Simulation summary

At the DFT (PBEsol) level, neutral interstitial C in La2AuGa7 in #115 (30-atom cell) shows a density of states within about 0.4 eV of the Fermi energy of 0.311 states/eV per atom.
According to r2SCAN meta-GGA, MnRh6Zn5 in #65 has a slope of ln(magnetic moment) vs. ln(volume) of 0.94 and a modulus of hydrostatic compression of 191 GPa.
According to MACE-MPA-0 (machine-learned potential), ZrInZn2 in #119 has an atomic volume of 19.3 Å3/atom.
At the r2SCAN meta-GGA level, Al3F11 in #14 shows an atomic volume of 10.9 Å3/atom.
At the r2SCAN shifted to the HSE06 gap level, BiMgF6 in P-31c shows a calculated offset of the absorption onset above the band gap of 0.27 eV, a threshold energy for direct absorption of 10 per micrometer of 1.58 eV, an α at 589 nm (direct transitions only) of 0.00 per μm and an ideal PCE at 0.5 μm absorber thickness (direct transitions only) of 9.2 %.
At the r2SCAN+rVV10 level, C14H15NO in #2 shows an absolute value of eQV_zz/h at the nitrogen nucleus of 5.89 MHz and a max. NQR freq. (N) of 4.57 MHz.
According to r2SCAN meta-GGA, the (10-10) surface of MnRuAs in P-62m (ending in Mn over As) has a specific surface energy of 1.62 J/m².
At the optPBE-vdW level, neutral Cu on the As site (4-fold site) in Ca2AgCu4As3 in #115 (30-atom cell, from the pure elements) (remark: doubtful: it includes the strain energy of another functional's geometry) shows a formation energy of 0.88 eV.
According to r2SCAN meta-GGA, Ba2AlSn2F11 in P32 has a mean Ba Bader volume of 25.1 Å^3, a mean Al Bader volume of 3.0 Å^3, a mean Sn Bader volume of 21.6 Å^3 and a mean F Bader volume of 14.6 Å^3.
At the r2SCAN meta-GGA level, NiAs-type IrSb shows an electric field gradient (EFG) V_zz at antimony nuclei of 5.23 ×10²¹ V/m², an electric field gradient asymmetry η at the antimony nucleus of 0.00, an absolute value of eQV_zz/h at the antimony nucleus of 68.7 MHz and a max. NQR freq. (Sb) of 20.6 MHz.
At the r2SCAN+rVV10 shifted to the HSE06 gap level, PaI3Cl in C2/m shows a RI at 589 nm (6° from the c axis) of 1.89, an index of refraction for b-polarized light (589 nm) of 1.95 and a refractive index at 589 nm nearly normal to the bc plane of 2.15.
At the r2SCAN meta-GGA level, Mg2Pt3Al2 in #166 shows a N_5d(E_F) of Pt in states/(eV·Pt atom) of 0.12 and a N_3p(E_F) of Al in states/(eV·Al atom) of 0.28.
At the r2SCAN meta-GGA level, Al2Ge2O7 in #15 shows an atomic volume of 11.5 Å3/atom. Experiment gives it a volume of 11.39 Å³/atom (diffraction).
According to r2SCAN+U, Ni2ScAsO6 in #146 (remark: without LO-TO splitting) has a maximum zone-center phonon frequency (no LO-TO splitting) of 729 cm^-1.
According to G0W0 from r2SCAN, Nb3Te2 in #139 has an inelastic lifetime τ of 2 eV electrons in the G0W0 approximation of 6.8 fs, a λ_IMFP of electrons at an energy of 2 eV (G0W0) of 2.01 nm, a λ_IMFP of electrons at an energy of 5 eV (G0W0) of 0.7 nm, a G0W0 hole lifetime at 2 eV of 6.6 fs and a hole λ_inel (2 eV, G₀W₀) of 1.9 nm.
At the HSE06 hybrid DFT level, substitutional Zr on the La site in H-type La2Si2O7 (site 2i at 0.24 0.72 0.35) shows a ZPL (h⁺ capture at q = 0) of 4.90 eV, a d_FC (hole capture, initial charge state 0) of 1.36 eV, an average phonon energy for hole capture in charge state 0 of 67 meV, a lower-bound estimate of the Huang–Rhys parameter S for hole trapping in charge state 0 of 20.3, a ΔE_b (classical, nonradiative hole capture, q = 0) of 2.29 eV and an emission peak energy for radiative hole capture in charge state 0 of 3.53 eV.